Calculated properties

- ordered SnS₁.₅Te₀.₅ (P2₁/m, no. 11): revPBE+D3(BJ) theoretical band gap 0.00 eV
- rocksalt SrSe, [001] axis strained by +1.5%, remaining dimensions unchanged: PBEsol hole effective mass (harmonic mean over directions) 0.407 m_0, strain energy 1.993 meV atom⁻¹, applied uniaxial stress (σ > 0 for tension) 1.454 GPa
- InAu₃Na₂ (P6₃/mmc, no. 194): r2SCAN D_calc 9.83 g/cc, energy relative to competing phases 34 meV atom⁻¹, E_coh per atom 2.83 eV atom⁻¹, density of states at the Fermi energy 0.32 per eV per atom
- BaLuInBr6 (P-31c): PBE theoretical band gap 3.47 eV
- Sr₂NaIO₆ (R-3, no. 148): a symmetry test for piezoelectricity max. harvester FoM e31,f²/ε 0.0 GPa, hydrostatic piezoelectric charge coefficient 0.0 pC/N, maximum shear-mode piezoelectric charge coefficient 0.0 pC/N, k²_max (thickness-shear mode) 0.0 %
- pyrite-type PdAs₂, S-for-As substitution, S doping level: 12.5%: PBE mean density of states in a window of roughly ±0.4 eV centred on EF 0.326 states/eV per atom
- Sn₂Ir₂Mg (P-3m1, no. 164): r2SCAN D_calc 11.42 g/cc, E_coh per atom 4.84 eV atom⁻¹, density of states at the Fermi energy 0.37 per eV per atom
- Tl2Sn (Cmcm): r2SCAN average volume per atom 29.6 Å^3/atom
- LiMg2CoO4 (R-3m): r2SCAN+U D_calc 4.04 g/cc
- Si₅C₃Ge₂ (C2, no. 5), (100) slab, slab thickness = 11.4 Å: RPBE theoretical band gap 0.32 eV
- Li (Im-3m, no. 229), (001) in-plane biaxial strain of -0.8%: rev-vdW-DF2 average volume per atom 20.4 Å^3/atom [lab value: unstrained Li (Im-3m): volume 21.61 Å³/atom (293 K, diffraction)]
- NiLaGe (Pnma, no. 62): a learned potential, quasi-harmonic to first order, on a structure that the potential relaxed and DFT didn't average linear thermal expansion coefficient at 300 K (machine-learning potential) 20.7 10⁻⁶/K, average Grüneisen parameter at 300 K from a machine-learning potential 2.07, αV KT (300 K, ML potential) 4.20 MPa/K, linear thermal expansion coefficient along the a axis at 300 K from a machine-learning potential 32.2 10⁻⁶/K, αb (300 K, MLIP) 1.1 10⁻⁶/K, αc (300 K, MLIP) 28.9 10⁻⁶/K